Computed values

BaTaAsO6 in P312 | r²SCAN (remark: signs depend on the cell's orientation) | piezoelectric stress coefficient (e14) -0.14 C/m² | piezoelectric stress coefficient (e22) 0.16 C/m²
film of PtCoO₂(011̄2) [R3̄m] on silver gallium telluride (101) [I4̄2d] | r2SCAN+rVV10 (remark: this method failed a lab check: work of separation) | work of separation 0.983 J/m²
Ba₂Ag₄SbAs₃ in P4̄m2, tetragonal | r²SCAN | elastic constant (C11) 89.5 GPa | elastic constant (C12) 43.7 GPa | elastic constant (C13) 52.2 GPa | elastic constant (C33) 88.4 GPa | elastic constant (C44) 25.4 GPa | elastic constant (C66) 22.1 GPa
Sr2Co3RuGe4 in P-4m2 | r²SCAN | shear modulus 55.5 GPa | Young's modulus 134 GPa | Poisson ratio 0.21 | density 6.78 g/cm³ | hydrostatic bulk modulus 73.4 GPa | universal anisotropy index 0.48
BaPt₅Sn₂ in Immm, orthorhombic | r²SCAN | states at the Fermi level 0.57 per eV per atom
VSeS in R3̄m, rhombohedral | r2SCAN+rVV10 | unscreened plasma energy of free electrons 1.41 eV | least unscreened plasma energy over polarisations 0.25 eV | lowest plasmon 7.25 eV | sunlight absorbed by an opaque piece 57 % | daylight through a 10 nm film 39 % | width of hyperbolic range 0.00 eV
RaYbAgS3 in C2/m | r²SCAN | states at Fermi level with spin-orbit coupling 0.84 per eV per atom
Mo₀.₇₅W₀.₂₅Se₂/zirconium diselenide van der Waals heterostructure | r2SCAN+rVV10 | binding energy 15.8 meV/Å² | spacing 3.46 Å | interface dipole -0.0967 eV
PbAm₂O₂ in I4/mmm, tetragonal | r²SCAN | states at the Fermi level 0.77 per eV per atom
S in P2/c, monoclinic | r2SCAN+D4 | volume 24.9 Å³/atom; vs expt.: S (Fddd): volume 25.78 Å³/atom (diffraction)
4H-Ge in P63/mmc, P on Ge's site, site 4f at 1/3 2/3 0.16 | r2SCAN with HSE06 band edges | transition level above valence band (+1/0) 0.56 eV | transition level below conduction band (+1/0) 0.01 eV; vs expt.: Ge (diamond, Fd-3m): defect level below the conduction band 0.012 eV (for P, donor)
Zn₂Sc₃InO₈ in R3̄m, rhombohedral | r²SCAN | lowest optical phonon at the zone centre (negative if imaginary) 96.73 cm⁻¹ | mean electronic relative permittivity 4.123 | long-wavelength refractive index (mean over directions) 2.030 | birefringence (extraordinary less ordinary index) -0.014
CaCu5-type YNi₅ | r²SCAN | formation energy -0.29 eV/atom; vs expt.: formation enthalpy -204.6 kJ/mol, or -0.3534 eV/atom (298 K, experimental value quoted from Pasturel et al.)
Sr2ScSbO6 in P21/c, neutral Sb vacancy | r2SCAN+rVV10 | change of the net moment by a vacancy 1 μB
Rb2WBr2F4 in I4/mmm | r2SCAN+U+rVV10 | electron density of states mass 13 m_e | effective density of conduction states at 300 K 1.2e+21 per cm³ | distance to the next conduction band of its spin 0.97 eV | hole mass 11 m_e | hole density of states mass 13 m_e | effective density of valence states at 300 K 1.2e+21 per cm³
BaZrTeO₆ in P3̄1c, trigonal, at T = 600 K | r²SCAN | frequency below which heat is carried in 100 nm grains (50%) 62 cm-1 | frequency below which heat is carried in 100 nm grains (90%) 262 cm-1
YPd₂Zn in Pmmn, orthorhombic | r²SCAN | nearest neighbours (Pd–Zn) 2.62 Å | nearest neighbours (Y–Pd) 2.93 Å
Ir₅Zn₂SiB₂ in P4/mbm, tetragonal | r²SCAN | formation energy -0.40 eV/atom
strontium titanate (110) [Pm3̄m] covered by gallium phosphide (110) [F4̄3m] | r2SCAN+rVV10 with HSE06 band edges | valence offset (film less substrate) 3.10 eV | conduction offset (film less substrate) 1.98 eV
Mn₅CoSn₆ in Immm, orthorhombic | BEEF-vdW | net magnetic moment 0.94 μB/atom
ScRhBi₂ in P4/nmm, tetragonal | r²SCAN | field gradient Vzz (Sc) -0.11 ×10²¹ V/m² | field gradient's asymmetry (Sc) 0.51 | quadrupole coupling size (Sc) 0.593 MHz | highest NQR line (Sc) 0.124 MHz
PtGeS in Pca2₁, orthorhombic | r²SCAN | mean on site force constant (Pt) 266 N/m | mean on site force constant (Ge) 217 N/m | mean on site force constant (S) 186 N/m
CdTeSe (Se content 25.7%) in F4̄3m, cubic, random mixed crystal | r2SCAN+rVV10 | volume 32.9 Å³/atom
PtAuF₆ in P1̄, triclinic | r²SCAN | electron density of states mass 8.7 m_e | effective density of conduction states at 300 K 6.4e+20 per cm³ | distance to the next conduction band of its spin 0.00 eV | distance to the conduction bottom of the other spin 1.21 eV | hole mass 8.5 m_e | hole density of states mass 8.0 m_e